Computed values

Within revPBE, Mg8SnGe3 (space group Pm-3m) is found to have a volume of 24 Å³/atom. Experimentally, CuInO2 (R-3m) at ambient pressure has a volume of 13.60 Å³/atom (diffraction). 3R-CuInO2 (at 1.5 GPa) was studied in GGA-PBEsol, where its volume equals 13 Å³/atom.